Crystal	Symmetry	System	Method	Remark	Result	measured
Zr2Pt2GeSn	R3m	-	GGA-PBEsol	-	cell volume per atom 20.2 Å3/atom	-
TlCr(SO$_4$)$_2$	P$\bar{3}$, No. 147	-	r²SCAN+U	-	E$_{VBM}$ − E$_{VBM}$(opposite spin) 0.36 eV; absolute difference between majority- and minority-spin CBM energies 0.81 eV	-
CrMoO$_3$	R$\bar{3}$, No. 148	-	r²SCAN+U	-	ω$_{max}$ 692 cm-1; highest zone-centre LO frequency 681 cm-1; mean vibrational frequency 394 cm-1; Debye temperature θ$_D$ from the average phonon frequency 756 K; max. phononic bandgap width 49 cm-1; zero-point energy correction 73.3 meV/atom	-
Tl$_2$CoCl$_4$	P2$_1$/m, No. 11	-	r²SCAN+U+rVV10	-	enthalpy of formation -1.11 eV per atom	-
ordered GaP$_{0.25}$As$_{0.75}$	Pm, No. 6	-	PET-OMAD-S (machine-learned potential)	-	bulk modulus B$_0$ 67 GPa	-
chalcopyrite CdSnAs$_2$	I$\bar{4}$2d, No. 122	(001) biaxial strain, ε = +3%	mBEEF	-	calculated bandgap 0.00 eV	unstrained CdSnAs2 (I-42d): band gap = 0.26 eV
Al$_2$GeO$_5$	Cmcm, No. 63	-	GGA-PBEsol	-	softest optical mode frequency at q = 0 (negative if unstable) 154.8 cm-1; average high-frequency dielectric constant 3.437; mean long-wavelength refractive index 1.854	-
alpha-CuAlCl$_4$	-	-	r²SCAN	signs depend on the cell's orientation	electro-optical coefficient r63 -1.35 pm/V; electro-optical coefficient r41 -1.29 pm/V	-